monoclinic La₂Ru₂Al (C2/c, No. 15)
functional: r²SCAN
atomic volume: 22 A^3/atom

wurtzite gallium nitride (P6₃mc, No. 186), (0001) in-plane biaxial strain of -2%
functional: SevenNet-0 (machine-learned potential)
atomic volume: 11 A^3/atom
measured: unstrained GaN (P63mc): volume 11.52 Å³/atom (diffraction)

CsCl-type lithium iodide
functional: LDA
atomic volume: 27 A^3/atom
measured: LiI (Fm-3m): volume 27.00 Å³/atom (diffraction)

half-Heusler ScNiSb (F-43m, No. 216), uniaxial strain ε = -2.4% along [001]
functional: LDA
atomic volume: 17 A^3/atom

dolomite CaMgC₂O₆, at 6 GPa
functional: PET-MAD-S 1.6 (machine-learned potential)
atomic volume: 10 A^3/atom
measured: CaMgC2O6 (R-3) at ambient pressure: volume 10.69 Å³/atom (diffraction)

rhombohedral Li₃TiS₃Br (R3m, No. 160)
functional: r²SCAN
atomic volume: 17 A^3/atom

orthorhombic Rb₂AuTaSe₄ (Fddd, No. 70)
functional: PBE
atomic volume: 34 A^3/atom

monoclinic Ba₂P₂S₆ (barium hexathiohypodiphosphate) (P2₁/c, No. 14)
functional: r2SCAN+rVV10
atomic volume: 26 A^3/atom
measured: volume 25.44 Å³/atom (diffraction)

orthorhombic RbFeCl₄ (rubidium tetrachloroferrate(III)) (Cmcm, No. 63)
functional: r2SCAN+U+rVV10
atomic volume: 27 A^3/atom
measured: RbFeCl4 (Pnma): volume 31.08 Å³/atom (293 K, diffraction)

triclinic Fe₃O₂(SO₄)₂ (P-1, No. 2)
functional: r²SCAN
atomic volume: 11 A^3/atom

SnWO4 (P213)
functional: r2SCAN+rVV10
atomic volume: 16 A^3/atom
measured: SnWO4 (Pnna): volume 13.65 Å³/atom (diffraction)

trigonal TlMgAlBr₇ (P-3, No. 147)
functional: r2SCAN+rVV10
atomic volume: 30 A^3/atom